Crystal, Space group, Case, Functional, Remark, Result, measured
zinc diazide (Zn(N3)2), P21/c, -, r²SCAN+rVV10 shifted to the HSE06 gap, -, lowest photon energy with direct absorption coefficient α_dir ≥ 1 μm⁻¹ 5.29 eV; calculated excess of the optical onset over the energy gap 0.38 eV; lowest photon energy with direct absorption coefficient α_dir ≥ 10 μm⁻¹ 5.31 eV; α at 589 nm (direct transitions only) 0.00 per μm; theoretical maximum power conversion efficiency of a 0.5 μm thick solar cell from direct absorption 0.0 %, -
Ti2NbVW2Zn, I4mm, -, r2SCAN, -, mean atomic volume 15.7 Å³/atom, -
Ta2AgPdAl2, C2/m, -, PBEsol, -, θD^el 387.6 K, -
Cs4AsH, C2/c, -, derived from DFT (r²SCAN), -, band gap of the r2SCAN starting point for G0W0 0.58 eV, -
orthorhombic MnAl6, -, -, r2SCAN, -, average manganese spin moment with its induced spin polarisation included 1 μ_B, -
Ge4Se9, Pca21, -, r²SCAN+D4, -, barrier height for layer gliding 3.65 meV Å⁻², -
Sc5NiCu4, P4/mmm, -, r2SCAN, -, N(EF) 0.62 per eV per atom, -
PbGa2O4, Ama2, -, r2SCAN, -, average Bader charge of Pb 1.41 e; average Bader charge of Ga 1.93 e; average Bader charge of O -1.32 e, -
Cs2Cr2O7, C2/c, -, r2SCAN, -, effective electron mass in the a direction 16 mₑ; electron effective mass along [001] 19 mₑ; conduction-band effective mass along b 21 mₑ, -
Mn5Sn7, I4mm, -, r2SCAN, -, logarithmic derivative of the magnetic moment with respect to volume 0.90; bulk modulus 53.0 GPa, -
"HfN(100) [Fm-3m] covered by WB(001) [I41/amd], coincidence cell 2", -, -, r²SCAN+rVV10, -, ideal work of separation (W_sep) 3.11 J/m2; closest atomic contact across the interface 2.28 Å; contact potential difference (CPD) 2.47 eV, -
SrCo2GaN, Cmcm, -, r2SCAN, "metallic, and in good metals electrons carry most of the heat", Pugh ratio (K/G) 1.69; compressional wave velocity 5.18 km s⁻¹; shear wave velocity 2.98 km s⁻¹; mean sound velocity vm 3.31 km s⁻¹; characteristic Debye temperature Θ 400 K; minimal lattice thermal conductivity (k_min) 1.0 W m⁻¹ K⁻¹, -
Y3Ag2Al7, R-3m, -, r2SCAN, -, real permittivity ε′ at 633 nm 3.0; imaginary part of the dielectric constant at a wavelength of 633 nm 31, -
ordered Ga0.5Al1.5O3, R-3, -, r2SCAN, -, fixed-lattice el-ph contribution to dE_g/dT at 300 K -0.57 meV/K; band gap ZPR at fixed lattice parameters -686 meV; constant-volume vibrational band-gap renormalisation at 300 K -760 meV, -
half-Heusler TiIrSb, -, -, PBEsol, -, calculated E_gap 0.83 eV, optical gap = 2.4 eV (diffuse reflectance)
RbLuSe4, P4/nbm, -, r²SCAN+rVV10, -, calculated E_gap 0.63 eV, -
GeSi2O6, C2/c, mobile electrons, HSE06 + SOC, -, thermopower at 900 K for a doping level of 1e+18 cm⁻³ -558 μV/K; thermopower at 900 K for a doping level of 1e+19 cm⁻³ -361 μV/K; thermopower at 900 K for a doping level of 1e+20 cm⁻³ -176 μV/K, -
SrCr2O4, Pmmn, at 600 K, r²SCAN+U, -, median mean free path of heat-carrying phonons 11 nm; median vg of heat-carrying phonons 3.6 km s⁻¹; κ-weighted median phonon relaxation time 3.2 ps, -
NaSc2ZrO2N2, P63/mmc, -, r²SCAN+rVV10, -, crystal density 4.73 g/cm3; energy relative to the most stable decomposition products 46 meV/atom; cohesive energy per atom 6.48 eV/atom, -
LaAgCuIn3, P-6m2, -, PBEsol, -, bulk modulus B0 77 GPa, -
La3NiAu3, Imm2, -, r2SCAN, -, crystal density 9.96 g/cm3, -
Y3NCl6, P-1, -, r2SCAN, -, E_above_hull 3 meV/atom; cohesive energy per atom 5.02 eV/atom; crystal density 3.46 g/cm3, -
Ir4HgAl3, P4/mmm, -, r2SCAN, -, mean atomic volume 14.5 Å³/atom, -
YNi2(100) [Fd-3m]/Sr3SiO5(100) [P4/ncc], -, -, r²SCAN+rVV10 with HSE06 band edges, this method failed a lab check: a barrier's change between two metals on one substrate, electron injection barrier 1.41 eV; hole injection barrier 4.20 eV, -